With PBEsol, we obtain for monoclinic Hg5 Se2 Te4 Zn1 (No. 8) (P = 2 GPa) (remark: without LO-TO splitting) an ω_max(Γ) of 185 cm⁻¹.
With r2SCAN, we obtain for MgAl2O4 spinel (uniaxially strained by +1.6% along [110]) (remark: without LO-TO splitting) an ω_max(Γ) of 769 cm⁻¹. When unstrained MgAl2O4 (cubic spinel, Fd-3m) is measured, the highest zone-centre phonon is 768 cm⁻¹ (single crystal, confocal Raman).
With LDA, we obtain for Sn5S4Se (R-3m) (remark: without LO-TO splitting) an ω_max(Γ) of 226 cm⁻¹.
With PET-OMat-S (machine-learned potential), we obtain for rhombohedral ordered In0.8Al0.2N (No. 160) (uniaxially strained by -3% along [1-100]) (remark: without LO-TO splitting) an ω_max(Γ) of 724 cm⁻¹.
Calculations on orthorhombic Ba2 Ga1 Zn3 (No. 25) with r2SCAN (remark: doubtful: it relaxed to a cell whose proportions differ from the given one's by over 8%; without LO-TO splitting) yield an ω_max(Γ) of 179 cm⁻¹.
Calculations on LaVS4 (I41/a) with PET-OMAD-S (machine-learned potential) (remark: without LO-TO splitting) yield an ω_max(Γ) of 468 cm⁻¹.
With SevenNet-0 (machine-learned potential), we obtain for tetragonal Cu1 Li1 Sc2 Se4 (No. 121) (remark: without LO-TO splitting) an ω_max(Γ) of 264 cm⁻¹.
Calculations on orthorhombic Ge1 O4 V1 (No. 65) with r2SCAN+U (remark: without LO-TO splitting) yield an ω_max(Γ) of 829 cm⁻¹.
Calculations on trigonal Se1 Sn1 Te1 (No. 156) with rVV10 (remark: without LO-TO splitting) yield an ω_max(Γ) of 151 cm⁻¹.
Calculations on BaSiO3 (Pm-3m) (on the lattice of SrSiO3) with HSE06 (remark: without LO-TO splitting) yield an ω_max(Γ) of 632 cm⁻¹.
With r2SCAN, we obtain for orthorhombic Cu1 O1 Sc3 (No. 63) (remark: without LO-TO splitting) an ω_max(Γ) of 378 cm⁻¹.
Calculations on Li2Ga2Se3Te (C2) (-1% biaxial strain in the (010) plane) with r2SCAN (remark: without LO-TO splitting) yield an ω_max(Γ) of 344 cm⁻¹.
Calculations on rhombohedral Hg1 Mg1 S4 Zn2 (No. 160) (+2.4% biaxial strain parallel to (0001), zero out-of-plane strain) with HSE06 (remark: without LO-TO splitting) yield an ω_max(Γ) of 361 cm⁻¹.
With PET-OMat-S (machine-learned potential), we obtain for MgSnO3 (P21/m) (-2.4% uniaxial strain along [010]) (remark: without LO-TO splitting) an ω_max(Γ) of 683 cm⁻¹.
Calculations on tetragonal ordered In0.5Ga0.5Se (No. 84) with PBEsol (remark: without LO-TO splitting) yield an ω_max(Γ) of 289 cm⁻¹.
With HSE03, we obtain for trigonal Al1 Mg1 Pb2 Y1 (No. 156) (remark: without LO-TO splitting) an ω_max(Γ) of 234 cm⁻¹.
With r2SCAN, we obtain for Na2TiSi4O11 (I4/m) (remark: has imaginary modes; without LO-TO splitting) an ω_max(Γ) of 1128 cm⁻¹.
With r2SCAN, we obtain for orthorhombic O7 Sb1 Y3 (No. 63) (remark: without LO-TO splitting) an ω_max(Γ) of 797 cm⁻¹.
With PET-OMat-S (machine-learned potential), we obtain for tetragonal In1 La2 N1 Sr1 (No. 123) (remark: without LO-TO splitting) an ω_max(Γ) of 263 cm⁻¹.
Calculations on scotlandite (PbSO3) with r2SCAN (remark: without LO-TO splitting) yield an ω_max(Γ) of 937 cm⁻¹. Experimentally, it has a highest zone-centre phonon of 935 cm⁻¹ (Raman).
With r2SCAN, we obtain for D019 MoIr3 (remark: without LO-TO splitting) an ω_max(Γ) of 217 cm⁻¹.
With r2SCAN, we obtain for monoclinic Cs1 H2 O8 P2 Sc1 (No. 14) (remark: without LO-TO splitting) an ω_max(Γ) of 3616 cm⁻¹.
With PET-OMAD-S (machine-learned potential), we obtain for Li3PO4 (Pnma) (+1% biaxial strain in the (010) plane) (remark: without LO-TO splitting) an ω_max(Γ) of 1109 cm⁻¹. As measured, unstrained Li3PO4 (Pnma) has a highest zone-centre phonon of 1153 cm⁻¹ (powder, infrared absorption).
Calculations on RbKInF5 (Pmmm) with r2SCAN+D3(BJ)-ATM (remark: without LO-TO splitting) yield an ω_max(Γ) of 567 cm⁻¹.
With PET-OMat-S (machine-learned potential), we obtain for Fe4Co5 (I4/mmm) (remark: without LO-TO splitting) an ω_max(Γ) of 305 cm⁻¹.
With LAK, we obtain for olivine-type LiNiPO4 (remark: without LO-TO splitting) an ω_max(Γ) of 1134 cm⁻¹.
With MACE-MPA-0 (machine-learned potential), we obtain for In3Al3Sb2As4 (P3m1) (remark: without LO-TO splitting) an ω_max(Γ) of 337 cm⁻¹.
Calculations on rhombohedral Fe3 Y2 Zn1 (No. 166) with HISS (remark: doubtful; without LO-TO splitting) yield an ω_max(Γ) of 212 cm⁻¹.
With PBEsol, we obtain for trigonal Ag1 S1 Se1 Y1 (No. 156) (-1% (0001) biaxial strain) (remark: without LO-TO splitting) an ω_max(Γ) of 330 cm⁻¹.
Calculations on tetragonal Bi1 Li1 O1 Sr2 (No. 123) with PBEsol+D3(BJ) (remark: without LO-TO splitting) yield an ω_max(Γ) of 301 cm⁻¹.
With PBEsol, we obtain for pyrochlore Lu2Hf2O7 (No. 227) (remark: without LO-TO splitting) an ω_max(Γ) of 795 cm⁻¹.
With r2SCAN+U, we obtain for Mn2FeO5 (Cmcm) (remark: has imaginary modes; without LO-TO splitting) an ω_max(Γ) of 766 cm⁻¹.